Laboratory data

| compound | volume of the conventional unit cell [Å³], experimental |
|---|---|
| Cs (bcc, Im-3m, 2 atoms per cell) | 238.3 |
| Fe3O4 (Fd-3m, 56 atoms per cell, 293 K, diffraction) | 592.5 |
| CaCuP2O7 (P21/c, 44 atoms per cell, diffraction) | 518.1 |
| Mg(OH)2 (brucite, P-3m1, Z = 1) | 40.9 |
| K4BeP2 (R-3m, hexagonal axes, 21 atoms per cell, structure determination) | 679.6 |
| GdCl3 (Y(OH)3 type, P63/m, Z = 2, 298 K) | 192.7 |
| BaNiO3 (P63mc, 10 atoms per cell, diffraction) | 132 |
| Na2SO3 (G3_2, P-3, Z = 2) | 157.9 |
| Li3Pb (Fm-3m, 16 atoms per cell, diffraction) | 299 |
| C4H2KO2 (P21/c, 36 atoms per cell, 293 K, diffraction) | 442 |
| Ba2Cd (I4/mmm, 6 atoms per cell, diffraction) | 277.4 |
| NaMnAsO4 (Pnma, 28 atoms per cell, diffraction) | 357.2 |